Calculated properties

HfTiMo<sub>2</sub>O<sub>10</sub> [#2], uniaxially strained by +2.4% along [001], zero transverse strain; DFT-HSE06; calculated minimum vertical band gap: 3.730 eV; E<sub>strain</sub>: 7.007 meV/atom; longitudinal stress in uniaxial tension (+) or compression (−): 5.715 GPa
CsMnPaSe4 [P21/m]; r2SCAN+rVV10; magnitude of the Mn spin magnetic moment with spin-orbit coupling: 3.98 μB; magnitude of the Pa spin magnetic moment with spin-orbit coupling: 0.16 μB
VIrRhZn [#44]; DFT-HSE06; mean atomic volume: 13.4 Å³/atom
C<sub>5</sub>H<sub>6</sub>OS<sub>2</sub> [#33]; r2SCAN+rVV10; formation enthalpy: -0.15 eV/atom
Sr<sub>2</sub>Pt<sub>4</sub>ZnAl<sub>3</sub> [#115]; DFT-r2SCAN; calculated energy gap including spin-orbit interaction: 0.00 eV
TiV<sub>2</sub>Al<sub>2</sub> [#127]; DFT-r2SCAN; average volume of titanium atoms by Bader partitioning: 13.1 Å³; average volume of vanadium atoms by Bader partitioning: 15.2 Å³; average volume of aluminum atoms by Bader partitioning: 16.1 Å³
Ba<sub>3</sub>AuZn<sub>3</sub> [#12]; DFT-r2SCAN; density of states at the Fermi energy: 0.77 per eV per atom
WSn<sub>2</sub>SSe<sub>5</sub> [#156]; HSEsol; calculated electronic band gap: 0.00 eV
BaCaAu2Al2 [P-3m1]; DFT-r2SCAN; luminous transmittance of a 10 nm thick film: 33 %; spectral extent of optical hyperbolicity: 0.08 eV; mean interband ε″ (800–2500 nm): 22
3R-MoS<sub>2</sub> [#160], pressurized to 4 GPa; r2SCAN+D3(BJ); lowest ω<sub>opt</sub>(Γ) (< 0 if imaginary): 298.8 cm⁻¹
BaSrAg<sub>2</sub>O<sub>4</sub> [#139]; DFT-r2SCAN; imaginary part of the interband dielectric function at 0.5 eV: 0.01; imaginary part of the interband dielectric function at 0.75 eV: 0.01; imaginary part of the interband dielectric function at 1 eV: 0.13; imaginary part of the interband dielectric function at 1.25 eV: 0.32; imaginary part of the interband dielectric function at 1.5 eV: 0.55; imaginary part of the interband dielectric function at 2 eV: 0.85
orthorhombic PtSi (100) grown on cubic ZnS (110); r2SCAN+rVV10 (remark: this method failed a lab check: work of separation); work of separation: 0.922 J/m²
LaAuSi2 [Cmcm]; DFT-r2SCAN; principal component of the electric field gradient at the lanthanum site: -1.95 ×10²¹ V/m²; EFG asymmetry (La): 0.69; La NQCC (absolute value): 9.72 MHz; highest zero-field quadrupole resonance frequency of the La nuclei: 1.98 MHz
KMgBO<sub>3</sub> [#198]; a hybrid's calculation of manganese's light (HSE06 ΔSCF on r2SCAN+U's structure, scaled to measurement); E<sub>em</sub>(Mn²⁺): 1.96 eV
GeOF<sub>2</sub> [#52]; r2SCAN+rVV10; mean atomic volume: 14.2 Å³/atom
BeP<sub>2</sub> [#15], hole-type charge carriers; r2SCAN with spin–orbit coupling (remark: The undoped crystal's own electrons and holes change the coefficient by 10 μV/K or more up to 10¹⁸ per cm³ at 900 K, and the second set's often at heavier doping and lower temperature too. Those values hang on the gap, and on giving electrons and holes the same relaxation time. r2SCAN usually makes a gap too narrow. HSE06 gives these bands a gap of 1.53 eV); (S²σ/τ)_max at T = 300 K: 9.8 ×10¹⁰ W/(m K² s); (S²σ/τ)_max at T = 600 K: 33 ×10¹⁰ W/(m K² s); (S²σ/τ)_max at T = 900 K: 58 ×10¹⁰ W/(m K² s)
K<sub>2</sub>Te<sub>2</sub>O<sub>5</sub> [#14]; DFT-r2SCAN; E(VB) − E(VB−1): 0.00 eV
MgHgSn<sub>2</sub>P<sub>4</sub> [#82]; DFT-r2SCAN (remark: without LO-TO splitting); highest Γ-point phonon frequency: 365 cm⁻¹
AuP2 [C2/c]; DFT-r2SCAN; reflectance at 450 nm: 46 %; reflectance at 550 nm: 40 %; reflectance at 633 nm: 33 %; reflectance at 650 nm: 33 %
NbMo<sub>4</sub>Si [#38], [001] axis strained uniaxially by +2%; DFT-r2SCAN; mean atomic volume: 15.5 Å³/atom
Pt [Fm-3m], Bi substituting for Pt, 1 in 27; DFT-r2SCAN (remark: doubtful); energy of substitution: 0.37 eV
cubic CdS [#216], interstitial W (W<sub>i</sub>); DD-RSH-CAM (remark: further charges may be stable); charge-state transition level (+4/+3) referenced to the VBM: 1.16 eV; charge-state transition level (+4/+3) under the CBM: 1.52 eV; charge-state transition level (+2/+1) referenced to the VBM: 2.01 eV; charge-state transition level (+2/+1) under the CBM: 0.67 eV
BaVO<sub>2</sub>(PO<sub>4</sub>) [#14], (010) face, terminated by O over Ba; DFT-r2SCAN; filled surface-state level above E<sub>v</sub>: 0.50 eV; azimuthally averaged tensile surface stress: 0.7 N/m
Ba<sub>5</sub>V<sub>3</sub>O<sub>12</sub>F [#176], F-on-O antisite (F<sub>O</sub>), Wyckoff position 12i (0.09, 0.35, 0.58), at the chemical potential limit that most favours the defect; r2SCAN with HSE06 band edges (remark: further charges may be stable); defect formation energy ΔH<sub>D</sub>,q (q = +1, E<sub>F</sub> = E<sub>V</sub>): -2.64 eV; defect formation energy ΔH<sub>D</sub>,q (q = 0, E<sub>F</sub> = E<sub>V</sub>): 1.19 eV